The measured first ionization energy of thallium (Tl) is 6.11 eV. Tables give the first ionization energy of lead (Pb) as 7.42 eV.